{"compound": "MgHf3N", "space_group": "Pm-3m", "method": "PBEsol", "bulk modulus B [GPa]": 149}
{"compound": "LiNbO3-type magnesium titanate", "experiment": "MgTiO3 (R-3): bulk modulus = 161 GPa (single crystal, high-pressure single-crystal X-ray diffraction)", "method": "MACE-MPA-0+D3(BJ) (machine-learned potential)", "bulk modulus B [GPa]": 163}
{"compound": "Cu2Ga2TeS3", "space_group": "C2, no. 5", "method": "r²SCAN", "bulk modulus B [GPa]": 75}
{"compound": "KYHP3O10", "space_group": "P-1, no. 2", "method": "r²SCAN", "bulk modulus B [GPa]": 45}
{"compound": "V2Mo5", "space_group": "C2/m, no. 12", "method": "r²SCAN", "bulk modulus B [GPa]": 252}
{"compound": "SrO", "space_group": "Pm-3m", "experiment": "SrO (Fm-3m): bulk modulus = 91 GPa (powder, high-pressure X-ray diffraction)", "method": "r²SCAN", "bulk modulus B [GPa]": 102}
{"compound": "CsK2Yb(PO4)2", "space_group": "P-3m1", "method": "r²SCAN", "bulk modulus B [GPa]": 63}
{"compound": "Nb2W2Mo", "space_group": "Fmm2, no. 42", "method": "PBEsol", "bulk modulus B [GPa]": 251}
{"compound": "damaraite (Pb3O2(OH)Cl)", "method": "r2SCAN+rVV10", "bulk modulus B [GPa]": 33}
{"compound": "BaPt2S3", "space_group": "P41212", "method": "r²SCAN", "bulk modulus B [GPa]": 71}
{"compound": "NaGdRu3Si2As", "space_group": "P4/nmm, no. 129", "method": "r²SCAN", "bulk modulus B [GPa]": 101}
{"compound": "rhodium tetrafluoride (RhF4)", "space_group": "P21/c, no. 14", "method": "r2SCAN+rVV10", "bulk modulus B [GPa]": 38}
{"compound": "CdSe2O5", "space_group": "P21/c, no. 14", "method": "r2SCAN+rVV10", "bulk modulus B [GPa]": 20}
{"compound": "La2Mn3RhP4", "space_group": "P-4m2", "method": "r²SCAN", "bulk modulus B [GPa]": 78}
{"compound": "Cs3MnBr5", "space_group": "I4/mcm", "method": "r2SCAN+U+rVV10", "bulk modulus B [GPa]": 14}
{"compound": "PdAu2Sb4", "space_group": "C2/m, no. 12", "method": "r²SCAN", "bulk modulus B [GPa]": 84}
{"compound": "Fe2Ru3Ga", "space_group": "P-3m1, no. 164", "method": "r²SCAN", "bulk modulus B [GPa]": 232}
{"compound": "Zr2Ru4Ga3", "space_group": "C2/m, no. 12", "method": "r²SCAN", "bulk modulus B [GPa]": 188}
{"compound": "Rb3(CO3)F", "space_group": "R-3c, no. 167", "method": "r²SCAN", "bulk modulus B [GPa]": 29}
{"compound": "BePdO3", "space_group": "R-3c", "method": "r²SCAN", "bulk modulus B [GPa]": 221}
{"compound": "K4Pd2S5O", "space_group": "Cm, no. 8", "method": "PBEsol", "bulk modulus B [GPa]": 36}
{"compound": "MoRu2Si", "space_group": "P4/mmm, no. 123", "method": "PET-MAD-S 1.6 (machine-learned potential)", "bulk modulus B [GPa]": 244}
{"compound": "Mg3ZrIr4", "space_group": "P4/mmm, no. 123", "method": "SevenNet-0 (machine-learned potential)", "bulk modulus B [GPa]": 141}
{"compound": "Li6Ho(BO3)3", "space_group": "P21/c, no. 14", "method": "r²SCAN", "bulk modulus B [GPa]": 86}